FeRh6Ga (C2/m) | r2SCAN | average Fe Bader charge: 0.75 e | average Rh Bader charge: -0.23 e | average Ga Bader charge: 0.64 e
ZrPt2S6 (#12), isolated sheet, thickness of 2 layers | SevenNet-l3i5+D3(BJ) (machine-learned potential) | energy of cleavage: 0.5 J/m^2
InAlSeS2 (#36) | r2SCAN+rVV10 | In-projected mean phonon frequency: 115 cm⁻¹ | Al-projected mean phonon frequency: 320 cm⁻¹ | Se-projected mean phonon frequency: 146 cm⁻¹ | S-projected mean phonon frequency: 245 cm⁻¹
Rb2CaMnCl6 (Fm-3m) | r2SCAN+U+rVV10 | maximum spin moment within an atomic sphere: 4.47 μ_B
Cd2SnGeAs4 (#121) | LDA | theoretical band gap: 0.0 eV
Rb2PtS2 (001) surface (#71), terminated by Rb over PtS2 | r2SCAN+rVV10 (remark: The ionisation energy lies outside the usual range, so it may be wrong) | filled surface-state position with respect to the VB maximum: 0.13 eV | mean of the two principal surface stresses (tension positive): 0.4 N/m
Ca3BeGe6 (#6) | HISS | V/N: 23 Å^3/atom
Cs2NiF5 (#123) | r2SCAN+U | mean-field transition temperature T_MF: 253 K | asymptotic Curie temperature: -260 K | magnon band width: 129 meV | maximum magnon propagation speed: 80 km/s | velocity of the slowest spin waves: 1.7 km/s
SiCl3 (#148), +2.25% [1-100]/[11-20] shear strain | rev-vdW-DF2 (remark: doubtful) | conduction-band effective mass: 1.47 m_0
Y3NS3 (#62) | r2SCAN shifted to the HSE06 gap | n(0): 2.48 | electronic dielectric constant: 6.15 | n(589 nm): 2.63 | birefringence in the long-wavelength limit: 0.008 | birefringence Δn at 589 nm: 0.009 | photon energy hν at the 1 per micron onset of direct absorption: 2.86 eV
Ga4AsP3 (P-43m) | r2SCAN | electronic band gap at 300 K from the r2SCAN meta-GGA: 1.45 eV; vs measured: GaP0.75As0.25 (alloy, F-43m): band gap 2.12 eV (300 K, indirect, single-crystal epitaxial film, optical measurement)
La14MgIn (P4/mmm) | r2SCAN | La–In nearest-neighbor distance: 3.63 Å | La–La nearest-neighbor distance: 3.64 Å | La–Mg nearest-neighbor distance: 3.65 Å
VFeNiPt (#123), 2/2 SL | PBEsol (remark: doubtful) | theoretical band gap: 0.0 eV
ZnTe(001) covered by HfRu | r2SCAN with HSE06 band edges (remark: this method failed its lab check) | n-type SBH: 0.89 eV | p-type SBH: 1.07 eV
V2O5 (P-1) | DD-PBE0+SOC | theoretical band gap: 3.5 eV; vs measured: V2O5 (orthorhombic Pmmn): optical gap 2.08 eV (powder, 300 K, UV-vis diffuse reflectance)
Ba2RuZnO6 (I4/mmm), on the lattice of Sr2RuZnO6 | PBEsol+DMFT | largest persistent d-electron local moment in the paramagnet: 1.318 μ_B | largest instantaneous d-shell magnetic moment: 2.041 μ_B | quasi-particle mass in units of the bare band mass: 2.083
RbNaS (#129), electrons in the conduction band | HSE06+SOC | max. power factor/τ (T = 300 K): 2.2 ×10¹⁰ W/(m K² s) | max. power factor/τ (T = 600 K): 6.2 ×10¹⁰ W/(m K² s) | max. power factor/τ (T = 900 K): 11 ×10¹⁰ W/(m K² s)
IO3 (P-1) | r2SCAN+rVV10 and r2SCAN | band center of the strongest IR absorption: 567 cm⁻¹ | infrared intensity I_IR of the strongest IR-active phonon: 687 km/mol | total infrared intensity: 3862 km/mol | highest infrared-active longitudinal optical mode frequency: 921 cm⁻¹
ZnPdP2O7 (#74) | r2SCAN | 2p-projected electron count per O site in the occupied bands: 4.9 | O 2p-band center vs. VBM (occupied states): -5.32 eV
LaMoO5 (#14), electrons in the conduction band | HSE06+SOC | max. power factor/τ (T = 300 K): 7.9 ×10¹⁰ W/(m K² s) | max. power factor/τ (T = 600 K): 11 ×10¹⁰ W/(m K² s) | max. power factor/τ (T = 900 K): 12 ×10¹⁰ W/(m K² s)
Li4Co3V(PO4)4 (#6) | r2SCAN+U | energy above hull (E_hull): 12 meV/atom | ρ_calc: 3.69 g/cm³
Nb5Se4 (#87) | r2SCAN+rVV10 | ρ_calc: 7.69 g/cm³ | energy relative to the most stable decomposition products: 1 meV/atom | cohesive energy: 5.78 eV/atom | density of states at the Fermi energy: 0.53 per eV per atom
Sr3CuGa3 (#12) | r2SCAN | Cu–Ga nearest-neighbor distance: 2.51 Å | Ga–Ga nearest-neighbor distance: 2.77 Å | Sr–Ga nearest-neighbor distance: 3.25 Å | Sr–Cu nearest-neighbor distance: 3.27 Å
tetragonal CuAl2(101)/rhombohedral NiCl2(0001) junction | r2SCAN+rVV10 (remark: this method failed a lab check: work of separation) | work of separation per unit area: 0.28 J/m^2
cubic CdSe(110)/cubic CsPbCl3(100) junction | r2SCAN+rVV10 | work of separation per unit area: 0.365 J/m^2 | closest atomic contact across the interface: 2.56 Å | interface dipole potential: 0.990 eV
ScPd5Zn2 (#139) | r2SCAN | ε″ (interband, 3 eV): 14 | ε″ (interband, 5 eV): 6.2
La2IrAg (#62) | r2SCAN | ε″ (interband, 0.5 eV): 82 | ε″ (interband, 0.75 eV): 40 | ε″ (interband, 1 eV): 27 | ε″ (interband, 1.25 eV): 16 | ε″ (interband, 1.5 eV): 18 | ε″ (interband, 2 eV): 16
lanthanum tritelluride (LaTe3) (#63) | r2SCAN+SOC (remark: The undoped crystal's own electrons and holes change the coefficient by 10 μV/K or more up to 10²¹ per cm³ at 300 K, up to 10²¹ at 600 K and up to 10²¹ at 900 K, and the second set's often at heavier doping and lower temperature too. Those values, of which some even have their sign reversed, hang on the overlap, and on giving electrons and holes the same relaxation time. r2SCAN can close a real gap. HSE06 gives these bands no gap) | undoped a-axis Seebeck coefficient at 300 K: -2 μV K⁻¹ | thermoelectric power of the undoped crystal parallel to the b axis at 900 K: 83 μV K⁻¹
Cd2Sn2AsP2Sb (#5) | r2SCAN | a-axis lattice constant: 13.51 Å | unit-cell parameter b: 6.084 Å | lattice parameter c: 6.181 Å | ρ_calc: 5.276 g/cm³ | average nearest-neighbor distance ⟨d_NN⟩: 2.602 Å | β (conventional cell): 116.7 deg
Ta6W5Al (#71) | r2SCAN | free-carrier plasma energy without interband screening: 4.56 eV | minimum unscreened plasma energy over polarizations: 4.22 eV | lowest plasmon frequency: 23.10 eV | −Re(ε)/Im(ε) at a wavelength of 633 nm: 0.02 | solar absorptance of an opaque sample: 39 % | daylight transmission at 10 nm thickness: 19 %
tetragonal SrHfO3 (I4/mcm) | r2SCAN+SOC | magnitude of the valence-band spin splitting: 0.00 meV | spin-splitting coefficient α_VB: 0.00 eV Å | spin splitting Δ_CB: 0.00 meV | CB spin-splitting coefficient α: 0.00 eV Å
Ba2Rh3 (#164) | r2SCAN+rVV10 | partial DOS of Ba 5d states at E_F per eV and Ba atom: 0.43 | partial DOS of Rh 4d states at E_F per eV and Rh atom: 2.05